{"formula": "CaFeCoSi2", "sg": "I-4m2", "xc": "r²SCAN + SOC", "magnetic anisotropy constant [MJ/m³]": 0.28, "magnetic anisotropy energy [meV per magnetic atom]": 0.13}
{"formula": "Ca3Mg2Ni13", "sg": "R-3m", "xc": "r²SCAN + SOC", "magnetic anisotropy constant [MJ/m³]": 0.22, "magnetic anisotropy energy [meV per magnetic atom]": 0.027, "magnetic anisotropy field [T]": 2.5, "magnetic hardness parameter": 2.39, "bound on the energy product [kJ/m³]": 10, "spin magnetisation [T]": 0.22}
{"formula": "Cr5Te8", "sg": "P-3m1", "experimental value": "CrTe1.6 (alloy, C2/m): saturation moment per atom 0.9231 μB (saturation magnetization)", "xc": "r²SCAN + SOC", "magnetic anisotropy constant [MJ/m³]": 0.11, "magnetic anisotropy energy [meV per magnetic atom]": 0.043, "spin magnetisation [T]": 0.51}
{"formula": "FePt6Cu2", "sg": "P4_2/mnm", "xc": "r²SCAN + SOC", "magnetic anisotropy constant [MJ/m³]": -1.20, "magnetic anisotropy energy [meV per magnetic atom]": -0.96, "spin magnetisation [T]": 0.43}
{"formula": "Ni2PtCu", "sg": "I4/mmm", "xc": "r²SCAN + SOC", "magnetic anisotropy constant [MJ/m³]": -7.40, "magnetic anisotropy energy [meV per magnetic atom]": -1.1, "spin magnetisation [T]": 0.42}
{"formula": "MoPd12In3", "sg": "P4/mmm", "xc": "r²SCAN + SOC", "magnetic anisotropy constant [MJ/m³]": 0.045, "magnetic anisotropy energy [meV per magnetic atom]": 0.070}
{"formula": "Mn4ZnC2As", "sg": "P-6m2", "xc": "r²SCAN + SOC", "magnetic anisotropy constant [MJ/m³]": -0.67, "magnetic anisotropy energy [meV per magnetic atom]": -0.095}
{"formula": "KMnAcCl6", "sg": "P-31c", "xc": "r²SCAN + SOC", "magnetic anisotropy constant [MJ/m³]": -0.017, "magnetic anisotropy energy [meV per magnetic atom]": -0.030}
{"formula": "BaMgMnS3", "sg": "Cmcm", "xc": "r²SCAN + SOC", "magnetic anisotropy constant [MJ/m³]": 0.051, "magnetic anisotropy energy [meV per magnetic atom]": 0.044}
{"formula": "Ti2FeIr2AuAl2", "sg": "P-4m2", "xc": "r²SCAN + SOC", "magnetic anisotropy constant [MJ/m³]": 0.98, "magnetic anisotropy energy [meV per magnetic atom]": 0.71}
{"formula": "Hf2MnCo2", "sg": "Immm", "xc": "r²SCAN + SOC", "magnetic anisotropy constant [MJ/m³]": 4.13, "magnetic anisotropy energy [meV per magnetic atom]": 0.66}
{"formula": "YMnInTe3", "sg": "Cmcm", "xc": "r²SCAN + SOC", "magnetic anisotropy constant [MJ/m³]": 0.024, "magnetic anisotropy energy [meV per magnetic atom]": 0.028}